Simulation summary

[r2SCAN] Hf4TlGaPbN2 (P3m1): shear modulus = 68 GPa, Young's modulus = 169 GPa
[r2SCAN] KLaFe(CN)6 (P-31c): shear modulus = 11.8 GPa, Young's modulus = 31.3 GPa, Poisson ratio = 0.33, density = 2.36 g/cm³, hydrostatic bulk modulus = 30.3 GPa, universal anisotropy index = 1.4
[r2SCAN] Zr-Ni-Rh-Ga compound Zr3NiRh2Ga3 (P-62m): shear modulus = 62.8 GPa, Young's modulus = 166 GPa, Poisson ratio = 0.33, density = 8.37 g/cm³, hydrostatic bulk modulus = 159 GPa, universal anisotropy index = 0.95
[r2SCAN] Nb-Pd-Au compound Nb2Pd4Au3 (C2/m): shear modulus = 70.7 GPa, Young's modulus = 190 GPa, Poisson ratio = 0.34, density = 13.8 g/cm³, hydrostatic bulk modulus = 199 GPa, universal anisotropy index = 0.87
[r2SCAN+rVV10] 1T'-MoTe2: shear modulus = 17.7 GPa, Young's modulus = 46.2 GPa, Poisson ratio = 0.31, density = 7.46 g/cm³, hydrostatic bulk modulus = 27.9 GPa, universal anisotropy index = 17 [measured: density 7.67 g/cm³ (β, monoclinic), bulk modulus 24 GPa (1T' monoclinic, high-pressure XRD equation of state)]
[r2SCAN] MnCo3Ga4 (P4/mmm): shear modulus = 71.9 GPa, Young's modulus = 185 GPa, Poisson ratio = 0.29, density = 8.70 g/cm³, hydrostatic bulk modulus = 146 GPa, universal anisotropy index = 1.3
[r2SCAN+U] LuCrO3 (Pnma): shear modulus = 108 GPa, Young's modulus = 278 GPa, Poisson ratio = 0.28, density = 8.58 g/cm³, hydrostatic bulk modulus = 212 GPa, universal anisotropy index = 0.12
[r2SCAN] Pt-Ag-Au compound Pt2Ag2Au5 (P-1): shear modulus = 34.2 GPa, Young's modulus = 95.9 GPa, Poisson ratio = 0.40, density = 17.4 g/cm³, hydrostatic bulk modulus = 164 GPa, universal anisotropy index = 0.99